chalcopyrite ZnSnSb₂(101) on tetragonal SnO₂(100) by r2SCAN+rVV10 => work per unit area to separate the interface into two free surfaces 0.600 J m⁻², minimum distance across the interface d_min 1.94 Å, interfacial dipole shift -1.28 eV
ordered CuGaTe₁.₅S₀.₅ (space group C2), (111̄) surface, CuGaTeS-terminated, with GaTe beneath, from the bulk band edges by hybrid DFT (HSE06) => surface electron affinity 3.9 eV
CoNi₃Al₂ (space group P4mm), neutral Ni vacancy (site 2 of 3), simulation box of 24 atoms by SCAN (remark: doubtful) => total spin moment m_s of the cell 6.362 μ_B
LaAuSn (space group F4̄3m) by DFT-PBEsol => atomic volume 27 Å3/atom
fluorite-type PtAl₂ by r2SCAN+SOC => E_form -1.0 eV atom⁻¹ [lab value: formation enthalpy = -252 kJ/mol (quoted from the de Boer and Pretorius compilations)]
C₈H₆N₂O₂S₄ (space group P1̄), at a pressure of 1.5 GPa by r2SCAN-L => directionally averaged hole effective mass (harmonic mean) 0.743 m_0
K₃PaO₄ (space group P2/c) by DFT (r2SCAN) => nearest-neighbour bond length d(Pa–O) 2.09 Å, nearest-neighbour bond length d(K–O) 2.61 Å
SrCrAmO₄ (space group I4mm) by r2SCAN+U shifted to the HSE06 gap => computed absorption onset relative to the band gap 0.03 eV, direct absorption edge (α = 10 μm⁻¹) 3.20 eV, direct optical absorption coefficient α at λ = 589 nm 0.00 per μm, ideal solar conversion efficiency of a 0.5 micron thick PV cell without phonon-assisted absorption 7.5 %
Co2ZnGa (space group I4/mmm) by DFT (r2SCAN) => logarithmic volume derivative of the magnetic moment 3.00, bulk modulus −V(∂P/∂V) 142 GPa
BaS₂ (space group Immm), biaxial ε_∥ = +1.2%, (010) plane by hybrid DFT (HSE06) => atomic volume 31 Å3/atom [lab value: unstrained BaS2 (C2/c): volume = 29.04 Å³/atom (diffraction)]
Na₃Tl₃SrI₈ (space group R3̄m) by r2SCAN+rVV10 => average Bader volume per Na atom 10.3 Å^3, average Bader volume per Tl atom 33.6 Å^3, average Bader volume per Sr atom 20.4 Å^3, average Bader volume per I atom 54.1 Å^3
amorphous Ge₀.₃₄Te₀.₃₄As₀.₃₂ by r2SCAN with HSE06's shift (remark: a learned potential made the glass) => n at 1550 nm 4.348